Crystal	Symmetry	Case	experimental value	Method	Atomic volume [Å^3/atom]
W	Cccm	-	W (Im-3m): volume 15.85 Å³/atom (diffraction)	LDA	15.7
Eu1 Fe1 Ge3	I4mm, #107	-	-	PBEsol+U	18.3
S3 Se1 Te2 Zr3	Cm, #8	under biaxial strain of -3% in the (001) plane	-	r2SCAN+D3(BJ)	25.2
V5Se4	I4/m	-	-	PBEsol	15.3
Mo1 Pt2	I4/mmm, #139	-	Mo1 Pt2 (Immm): volume 15.06 Å³/atom (diffraction)	r2SCAN	15.2
K4Ti2(O2)2F8·H2O	C2/c, #15	-	volume 14.40 Å³/atom (diffraction)	r2SCAN	14.5
In7P4Sb3	R3m	-	-	optB88-vdW	31.0
C5H10CdN4O4S2	P212121, #19	pressurized to 4 GPa	-	r2SCAN+D4	9.5